Computed values

Cu2F6LiNa (Pc, monoclinic); r2SCAN; calculated minimum direct band gap 1.40 eV
Cs2SbBr4 (I4/mmm); r²SCAN+rVV10; magnetization M 0.00 μ_B/atom
Ba3MgN (P63/mmc, hexagonal); r2SCAN; E_f -0.39 eV per atom
AlBAs2 (R3m), +1.6% biaxial strain in the (0001) plane, other dimensions held; LDA; calculated Eg^dir 0.452 eV
defect chalcopyrite mercury indium selenide; HSE06+D3; magnetization M 0.00 μ_B/atom
ZnC2 (P-3m1); LDA; D_calc 4.45 g/cm³; electronic DOS g(EF) 0.12 per eV per atom
3R-molybdenum disulfide, 2D sheet, 4 layers; PBE+D3(BJ); energy of cleavage 0.56 J/m2
ordered In0.5Ga0.5N (Cm, monoclinic); PBEsol; minimum interatomic distance 1.924 Å
fcc lithium; PBEsol; electrical resistivity at 300 K 9.8 μΩ-cm [measured: Li (Im-3m): resistivity = 8.55 μΩ cm (273 K, conductivity)]
CsO6Te2 (R-3m, rhombohedral); DD-r²SCANH with spin-orbit coupling; energy by which the lowest direct gap exceeds the band gap with the DD-r2SCANH functional 0.00 eV
AuLi3O3 (P42/mnm, tetragonal); r²SCAN+rVV10; magnetization M 0.00 μ_B/atom
AsBIn2Sb2 (I-4m2, tetragonal); PBEsol; density of states N(E) averaged over approximately EF ± 0.2 eV 0.120 states/eV per atom; arithmetic mean of the Voigt and Reuss shear moduli 25.79 GPa; Young's modulus (Voigt–Reuss–Hill average) 67.65 GPa; c11 87.85 GPa; c12 42.06 GPa; c13 45.42 GPa
AuKTe (Pmma, orthorhombic); r²SCAN+rVV10; calculated minimum direct band gap 0.91 eV
NaCN2H (Pbcm); r2SCAN (remark: without LO-TO splitting); maximum zone-center phonon frequency (no LO-TO splitting) 3458 cm-1
TlTaSe2 (P63/mmc); r2SCAN; D_calc 9.68 g/cm³; atomisation energy per atom 4.55 eV per atom; electronic DOS g(EF) 0.42 per eV per atom
GaInSeTe, neutral tellurium vacancy in a sheet, 36-atom cell; PBE; calculated largest energy gap near the Fermi level 1.017 eV; calculated HOMO-LUMO energy gap ΔEHL 1.017 eV
gold(I) sulfide (Au2S) (Pn-3m, cubic); PBEsol; calculated band gap 1.94 eV
B2 MgTl (Pm-3m), +1.5% biaxial strain in the (001) plane; PBEsol (remark: doubtful); total energy per atom referenced to zero strain 2.055 meV/atom
MgMn4O8 (Imm2, orthorhombic); r²SCAN+U; magnetization M 0.00 μ_B/atom
ZnBi2Se4 (R-3m), sheet, 2 layers; PET-OMAD-S+D3(BJ) (machine-learned potential); energy of cleavage 0.69 J/m2
AgAuRa (P63/mmc, hexagonal); r2SCAN; D_calc 9.59 g/cm³; energy relative to competing phases -4 meV/atom; atomisation energy per atom 3.10 eV per atom; electronic DOS g(EF) 0.32 per eV per atom
cubic cesium lead chloride, temperature: 300; self-consistent phonons (a learned potential corrected by r²SCAN, on DFT's structure as the potential relaxed it when warm); SCPH lowest static phonon frequency of the superlattice at room temperature with an interatomic potential corrected to the r2SCAN level -21 cm-1; static ω of the softest cell-doubling phonon (T = 300 K, SCPH, r²SCAN-corrected ML potential) -21 cm-1; static-limit frequency of the softest q = 0 optical phonon at room temperature from SCPH with a machine-learned force field corrected to r²SCAN 34 cm-1; static frequency of the lowest zone-center optical phonon, if polar, at room temperature (SCPH, r2SCAN-corrected potential) 34 cm-1; anharmonicity measure σ^A at room temperature (SCPH, structure relaxed with an r2SCAN-corrected MLIP) 0.57; onset temperature of phonon stability (SCPH, ML potential corrected to r²SCAN) 600 K
L1₂-ordered AgPt3; r2SCAN; magnetization M 0.00 μ_B/atom
AlCu (Pm-3m, cubic); PBEsol; density of states N(E) averaged over approximately EF ± 0.2 eV 0.323 states/eV per atom; average Fermi velocity 8.490 10⁵ m/s; c11 121.1 GPa; c12 131.1 GPa; c44 52.62 GPa
boron nitride (BN) (F-43m, cubic), -1.2% uniaxial strain along [110]; LDA; average electron effective mass 0.39 m_e
B1 indium nitride; PET-OMAD-S (machine-learned potential); arithmetic mean of the Voigt and Reuss shear moduli 99.70 GPa; Young's modulus (Voigt–Reuss–Hill average) 250.7 GPa; c11 270.6 GPa; c12 122.7 GPa; c44 121.8 GPa; highest phonon frequency at q = 0 for the cell used in the calculation 489.8 cm-1
Cs2TiCl6 (Fm-3m), -0.8% biaxial strain in the (001) plane; PBEsol; average volume per atom 29.0 A^3/atom [measured: unstrained Cs2TiCl6 (Fm-3m): volume = 29.64 Å³/atom (diffraction)]
Cs2CrCl4 (Cmce); PBE; calculated minimum direct band gap 0.97 eV
BiKO6Ti2 (I4mm, tetragonal); HSE06; average volume per atom 13.6 A^3/atom
Mo3O16Ti3Zn4 (Pmc21, orthorhombic); r²SCANh; E_f -2.40 eV per atom
Sr2CuCoO4 (Pmmm); r2SCAN; average volume per atom 13.3 A^3/atom
L12 FeNi3; PBE; site magnetic moment (max.) 2.91 μ_B; μ0M 1.27 T; absolute value of the spin polarization at EF 60 %; energetic preference for ferromagnetism over the lowest-lying alternative ordering 59 meV per magnetic atom [measured: ordered moment = 3 μB (for Fe, ordered alloy, approximate value, neutron scattering), saturation magnetisation = 1.265 T (Cu3Au (L1_2) type, ordered, 298 K)]